Calculated properties

InPd9Y2 (P4/mmm, no. 123); r2SCAN meta-GGA; mean imaginary part of the interband dielectric function from 800 to 2500 nm 28
Ba2SrIn (P4mm); LDA (VWN); electronic DOS in a window of about ±0.2 eV centered on the Fermi energy 1.211 states/eV per atom; mean Fermi velocity ⟨vF⟩ 2.614 10⁵ m/s
Sc2CeTl3S6 (C2/m, no. 12); r2SCAN+rVV10; saturation magnetization 0.039 T
ScRh4ZnIn2 (P4/mmm); r2SCAN meta-GGA; shear elastic modulus 78.3 GPa; Young modulus 204 GPa; ν 0.30; mass density 10 g/cm3; bulk modulus B 173 GPa; AU 0.09
Ti2Se3S (R-3m, no. 166); r2SCAN meta-GGA; mass density 4.62 g/cm3; ΔE vs. competing phases 24 meV per atom; cohesive energy (E_coh) 4.64 eV per atom; D(EF) 0.04 per eV per atom
substitutional Sb on the Si site at the TiSi(001)/Si(111) interface, 1.95×10¹⁴ cm⁻²; r2SCAN meta-GGA (remark: the contact is strongly strained; an idealized interface; this method failed its lab check); interfacial segregation energy (Si bulk reference) -0.96 eV; interface segregation energy with respect to a bulk-like site in TiSi -1.05 eV; E(impurity in TiSi) − E(impurity in Si) 0.09 eV
InNiTeO6 (P42nm, no. 102); r2SCAN+U; hole effective mass in the ab plane 1.9 m_e; mh* along c 2.3 m_e
MoLuO4 (C2/c, no. 15); r2SCAN+U; energy separation to the next valence band of the same spin 0.03 eV
PdDy2Ge6 (Cmce, no. 64); r2SCAN meta-GGA; Ge 4p electron count per atom (filled states) 2.7; mean energy of the filled germanium 4p states measured from the Fermi level -3.46 eV
In4Au15Ag (P4/mmm, no. 123); r2SCAN meta-GGA; Bader partial charge averaged over Ag sites 0.28 e; Bader partial charge averaged over Au sites -0.26 e; Bader partial charge averaged over In sites 0.92 e
LaFAt2 (R3m, no. 160), ultrathin sheet, thickness of 3 layers; HSE06+D3 (remark: doubtful: the result may have an error that comes from the set-up or the analysis); surface IP 6.33 eV
CaLaAsTe (R3m); r2SCAN+rVV10; bulk modulus 53 GPa
AlGaPd14 (P4/mmm, no. 123); r2SCAN meta-GGA; Ga-site Vzz -1.34 ×10²¹ V/m²; quadrupole asymmetry parameter for gallium 0.00; abs(CQ) for Ga 5.54 MHz; frequency of the uppermost Ga NQR line 2.77 MHz; Al-site Vzz -0.48 ×10²¹ V/m²; quadrupole asymmetry parameter for aluminum 0.00
KZn2BO3Cl2 (0001) (R32, no. 155), terminated at a different atomic plane; r2SCAN meta-GGA (remark: may be polar); E_surf 1.16 J/m²
MgKBO3 (P213, no. 198); a hybrid's calculation of manganese's light (HSE06 ΔSCF on r2SCAN+U's structure, scaled to measurement); photon energy of Mn(II) emission 1.95 eV
aeschynite-type WCrYO6; r2SCAN+U; conduction-band density-of-states effective mass 2.2 m_e; effective conduction band density of states (300 K) 8e+19 cm^-3; energy offset of the next same-spin conduction band 0.02 eV; mh* 11 m_e; effective hole mass for density of states calculations 11 m_e; effective valence band density of states (300 K) 8.6e+20 cm^-3